Simulation summary

RhCuAl2 (Fm-3m)
functional: DFT-PBE
elastic constant C44: 93.98 GPa
Poisson's ratio (Hill average): 0.357

SrPtGa (Pnma)
functional: DFT-r2SCAN
computed band gap: 0.00 eV

ordered Ga0.5Al0.5N (R-3m), biaxial ε∥ = +2%, (11-20) plane
functional: PBEsol on HSE06 bands + spin-orbit coupling
electron mobility at 300 K (mean over directions): 478.5 cm²/(V s)
electron mobility at 300 K (in the strained plane, on average): 501.7 cm²/(V s)
electron mobility at 300 K (normal to the strained plane): 432.2 cm²/(V s)
hole mobility at 300 K (mean over directions): 48.18 cm²/(V s)
hole mobility at 300 K (in the strained plane, on average): 16.16 cm²/(V s)
hole mobility at 300 K (normal to the strained plane): 112.2 cm²/(V s)
experiment: Ga0.5Al0.5N (alloy, P63mc): electron mobility 33.6 cm²/(V s) (film, doped, 1.4e+18 carriers per cm³, 295 K, Hall mobility, van der Pauw Hall effect); Ga0.5Al0.5N (alloy, wurtzite, P63mc): hole mobility 2.7 cm²/(V s) (film, 2.2e+17 carriers per cm³, p-type, Mg-doped, on AlN/sapphire template)

wurtzite Si0.5Ge0.5, under biaxial strain of -2.4% in the (0001) plane, other dimensions fixed
functional: GFN1-xTB (tight binding)
computed smallest direct gap: 1.347 eV